DFT results

1. CdBeS2 (I-42d): G0W0 from r²SCAN calculated band gap by G0W0 4.00 eV
2. K2WO4 (C2/m), atoms: as cut, against: water: G0W0 from r²SCAN calculated band gap by G0W0 7.37 eV
3. Ga2Si2O7 (P2_1/c): G0W0 from r²SCAN calculated band gap by G0W0 7.11 eV
4. pyrite-type CdSe2: G0W0 from r²SCAN calculated band gap by G0W0 1.63 eV
5. alpha-Na2CO3: G0W0 from r²SCAN calculated band gap by G0W0 7.22 eV
6. beta-GaS (P63/mmc): G0W0 from r²SCAN calculated band gap by G0W0 2.77 eV [experimental value: band gap = 2.55 eV (derivative of transmittance and reflectance spectra)]
7. pyrochlore Y2Ti2O7 (Fd-3m), atoms: as cut: G0W0 from r²SCAN calculated band gap by G0W0 4.83 eV